DFT results

CsCl-type MgPd by DFT-LDA => bulk modulus B 117 GPa
ThFe2B6 in No. 71 by r2SCAN meta-GGA => bulk modulus B 227 GPa
L12 TiPd3 in Pm-3m by GGA-PBEsol => bulk modulus B 208 GPa
TaW7 in No. 229 by GGA-PBEsol => bulk modulus B 314 GPa
VMoC in No. 119 by r2SCAN meta-GGA => bulk modulus B 219 GPa
Laves phase RbBi2 by GGA-PBEsol => bulk modulus B 34 GPa
Na in Im-3m, at 6 GPa by DFT-LDA => bulk modulus B 29 GPa; vs experiment: Na (Im-3m) at ambient pressure: bulk modulus = 6.5 GPa
LiBePS4 in No. 82 by GGA-PBEsol => bulk modulus B 38 GPa
L21 TiCu2Al, external pressure of 8 GPa by GGA-PBEsol => bulk modulus B 182 GPa
KHgAs in No. 194 by GGA-PBEsol => bulk modulus B 29 GPa
gallium antimonide by r2SCAN+rVV10 => bulk modulus B 54 GPa; vs experiment: bulk modulus = 57 GPa (zincblende)
calcium metaborate in No. 15 by r2SCAN+rVV10 => bulk modulus B 88 GPa
CoOsIr in No. 40 by r2SCAN meta-GGA => bulk modulus B 323 GPa
magnesium germanium nitride in No. 160, under biaxial strain of -1.2% in the (0001) plane by GGA-PBEsol => bulk modulus B 150 GPa
lithium in No. 225 by GGA-PBEsol => bulk modulus B 14 GPa; vs experiment: Li (Im-3m): bulk modulus = 11.8 GPa (298 K, isothermal)
ZrNi2Si2 in No. 139 by GGA-PBEsol => bulk modulus B 185 GPa
TiV2O3 in No. 123 by r2SCAN meta-GGA => bulk modulus B 226 GPa
LaRuP in No. 129 by r2SCAN meta-GGA => bulk modulus B 50 GPa
sodium indate in No. 166 by GGA-PBEsol => bulk modulus B 99 GPa
rubidium superoxide in No. 139 by MACE-MPA-0 (machine-learned potential) => bulk modulus B 20 GPa
TiNbN2 in No. 187 by r2SCAN meta-GGA => bulk modulus B 299 GPa
SrTa2Cl12 in I4122, no spin by r2SCAN+rVV10 => bulk modulus B 13 GPa
LaScO3 in P-6m2 by vdW-DF-C09 => bulk modulus B 115 GPa
Hg2Ge in No. 225 by GGA-PBEsol => bulk modulus B 55 GPa
ScIrSi in Pnma by r2SCAN meta-GGA => bulk modulus B 181 GPa
GaAsO3 in Pnma by r2SCAN+rVV10 => bulk modulus B 146 GPa
γ-copper(I) iodide by GGA-PBEsol => bulk modulus B 49 GPa; vs experiment: bulk modulus = 36.6 GPa (powder, high-pressure neutron diffraction)
VCrGeC in No. 186, NSP calculation by r2SCAN meta-GGA => bulk modulus B 209 GPa
NiCu2Al in P2/m by GGA-PBE => bulk modulus B 147 GPa
HfNiAs in No. 62 by r2SCAN meta-GGA => bulk modulus B 179 GPa
Sc2CuAl3 in No. 194 by r2SCAN meta-GGA => bulk modulus B 100 GPa
Zn2HgSeTe2 in I-4m2 by Stillinger-Weber (force field) => bulk modulus B 56 GPa